With DFT (r2SCAN), we obtain for CaY₂F₈ (calcium yttrium fluoride) in P4/mmm, no. 123 an atomic volume of 14 A^3/atom.
Calculations on ZnSeF in C2, no. 5 ((001)-plane biaxial strain: +2.4%) with DFT (PBEsol) yield an atomic volume of 22 A^3/atom.
Calculations on Mg₄Zn₃O₇ (magnesium zinc oxide) in I4/mmm, no. 139 with rigid-ion Morse (force field) yield an atomic volume of 9 A^3/atom.
With hybrid DFT (HSE06), we obtain for Si₄AsN₃O₂ in P1, no. 1 (42% unlike-species pairs, P1 ordering) an atomic volume of 13 A^3/atom.
Calculations on β-molybdenum trioxide in P2₁/c, no. 14 with PET-OMat-S (machine-learned potential) yield an atomic volume of 14 A^3/atom. Measurements on MoO3 (Pnma) find a volume of 12.69 Å³/atom (diffraction).
Calculations on Li₇Ti₅O₁₂ (lithium titanium oxide) in C2/m, no. 12 with DFT (r2SCAN) yield an atomic volume of 9 A^3/atom.
Calculations on In3Al2N5 in Imm2 with DFT (PBEsol) yield an atomic volume of 13 A^3/atom.
Calculations on ZrRhSi₃ (zirconium rhodium silicide) in Cmmm, no. 65 with DFT (r2SCAN) yield an atomic volume of 16 A^3/atom.
Calculations on scheelite-type zirconium germanate ((100)-plane biaxial strain: +0.8%) with DFT (LDA) yield an atomic volume of 10 A^3/atom. As measured, unstrained ZrGeO4 (I41/a) has a volume of 10.41 Å³/atom (diffraction).
With r2SCAN+rVV10, we obtain for Rb2CuICl3 in Aea2 an atomic volume of 31 A^3/atom.
Calculations on Ca₂SF₂ in P-3m1, no. 164 with DFT (r2SCAN) yield an atomic volume of 17 A^3/atom.
With DFT (r2SCAN), we obtain for Hf2WAl3 in R-3m an atomic volume of 17 A^3/atom.